Computed values

| crystal | symmetry | system | functional | remark | result | lab value |
|---|---|---|---|---|---|---|
| calcium ferrite-type Al2MgO4 | - | v_Al, 4c site (0.06, 0.25, 0.38), most favorable growth conditions for this defect | r2SCAN with HSE06 band edges | further charges may be stable | defect formation energy E^f for a mid-gap Fermi level -0.56 eV | - |
| Hf2MgO5 | #63 | v_Hf×, hafnium-rich environment | r²SCAN | - | ΔM_tot 0.0 μ_B | - |
| Nb2Ta2Hf4SiGe3 | #5 | - | r²SCAN | - | mean bond length at the Ge site for 9-fold coordination 2.779 Å; mean bond length at the Si site for 9-fold coordination 2.763 Å | - |
| CuMn3La4Si4B12 | #21 | - | r²SCAN | - | magnetization M 0.00 μB per atom | - |
| AlF3 | #204 | - | r²SCAN | - | vibrational contribution to the free energy at 50 K 72 meV/atom; vibrational contribution to the free energy at 100 K 71 meV/atom; vibrational contribution to the free energy at 200 K 64 meV/atom; vibrational contribution to the free energy at 298 K 50 meV/atom; vibrational contribution to the free energy at 600 K -27 meV/atom; vibrational contribution to the free energy at 1000 K -184 meV/atom | - |
| AlMn8Ta3 | #156 | - | r²SCAN | - | maximum ρλ over the transport axes 50.5 ×10⁻¹⁶ Ω m² | - |
| Tl2AlCr2Te6 | C2/m | - | r2SCAN+rVV10 | - | Tl 6s electron count per atom (filled states) 1.8; band center ε_6s − EF of occupied Tl states -5.12 eV; Tl 6p electron count per atom (filled states) 1.2; Al 3p electron count per atom (filled states) 1.9; Cr 3d electron count per atom (filled states) 4.8; band center ε_3d − EF of occupied Cr states -1.97 eV | - |
| TlBa2LaF8 | I-4m2 | - | r²SCAN | - | electron DOS effective mass 6.5 m_e; NC (300 K) 4.2e+20 cm⁻³; energy separation to the next conduction band 0.20 eV; valence-band hole effective mass 4.2 m_e; hole density-of-states effective mass 6.9 m_e; NV (300 K) 4.5e+20 cm⁻³ | - |
| UAsTe | P4/nmm | - | MACE-MPA-0 (machine-learned potential) | - | V/N 25.0 A^3/atom | volume 25.36 Å³/atom (diffraction) |
| C6H10CoN2O8 | #15 | - | HSE06 | - | computed minimum direct band gap 3.65 eV | - |
| ordered MoTe1.5Se0.5 | #156 | - | r2SCAN+rVV10 shifted to the HSE06 gap | - | computed onset–gap separation (E_onset − E_gap) 0.52 eV; lowest photon energy with direct absorption coefficient α_dir ≥ 10 μm⁻¹ 1.64 eV; α_direct at λ = 589 nm 25 per μm; ideal solar cell efficiency for a 0.5 μm thick absorber with direct absorption only 20.6 % | - |
| CsCa(NO2)3 | R3 | - | r²SCAN | - | vibrational contribution to the free energy at 50 K 81 meV/atom; vibrational contribution to the free energy at 100 K 78 meV/atom; vibrational contribution to the free energy at 200 K 62 meV/atom; vibrational contribution to the free energy at 298 K 38 meV/atom; vibrational contribution to the free energy at 600 K -67 meV/atom; vibrational contribution to the free energy at 1000 K -260 meV/atom | - |
| C4H4AgF4N2NbO | #64 | - | r2SCAN+rVV10 | - | mean atoms-in-molecules (AIM) charge on F -0.71 e | - |
| Pd5ZrGe | #123 | - | r²SCAN | - | V/N 16.1 A^3/atom | - |
| Cu5NiGe2 | #55 | - | r²SCAN | - | Vzz at the Ni nucleus -5.02 ×10²¹ V/m²; Ni quadrupolar asymmetry parameter ηQ 0.08; Ni NQCC (absolute value) 19.7 MHz; frequency of the uppermost Ni NQR line 9.84 MHz; Vzz at the Ge nucleus 2.78 ×10²¹ V/m²; Ge quadrupolar asymmetry parameter ηQ 0.23 | - |
| Mn4SrO8 | #12 | v_Mn×, Mn-rich chemical potentials, position 4i, (x, y, z) = (0.26, 0, 0.52) | r2SCAN+U | - | ΔM_tot -7 μ_B | - |
| Sn8Zn7MgAs16 | #82 | - | HSEsol | - | V/N 25.0 A^3/atom | - |
| Ni12AlSb3 | P4/mmm | - | r²SCAN | - | unscreened plasma frequency 2.59 eV; RMS Fermi velocity 2.41 ×10⁵ m/s; ρλ 18.8 ×10⁻¹⁶ Ω m²; min. plasma freq. 1.78 eV; highest plasma frequency ωp in any direction 2.92 eV; resistivity–mean free path product along the best axis 14.9 ×10⁻¹⁶ Ω m² | - |
| Pd9Zr2Ca | #123 | - | r²SCAN | - | L* value 83; color coordinate a* -4; CIE 1976 b* coordinate 1; CIELAB chroma C* 4 | - |
| Cd2RuC6N6 | #162 | - | r²SCAN | - | mean atoms-in-molecules (AIM) charge on Cd 1.39 e; mean atoms-in-molecules (AIM) charge on Ru 1.11 e; mean atoms-in-molecules (AIM) charge on C 0.88 e; mean atoms-in-molecules (AIM) charge on N -1.53 e | - |
| Hf8TeSeS2 | #44 | - | r2SCAN+SOC | doubtful: it includes the strain energy of another functional's geometry | formation energy -0.92 eV/atom | - |
| Bi2SrBa2 | #164 | - | r2SCAN+rVV10 | - | Sr NQCC (absolute value) 25.1 MHz; frequency of the uppermost Sr NQR line 4.18 MHz; Vzz at the Bi nucleus -5.71 ×10²¹ V/m²; Bi quadrupolar asymmetry parameter ηQ 0.00; Bi NQCC (absolute value) 58.2 MHz; frequency of the uppermost Bi NQR line 9.71 MHz | - |
| jimboite (Mn3B2O6) | - | - | r2SCAN+U | - | s11(0 K) 5.49 1/TPa; s22(0 K) 6.69 1/TPa; s33(0 K) 5.79 1/TPa; s12(0 K) -2.13 1/TPa; s13(0 K) -1.63 1/TPa; s23(0 K) -1.31 1/TPa | - |
| rutile SnO2 | - | S hopping between interstitial positions, 2+ charge state | RPA+ on HSE06's orbitals | this method missed its lab check | activation energy for migration along [0 0 1] 1.29 eV | - |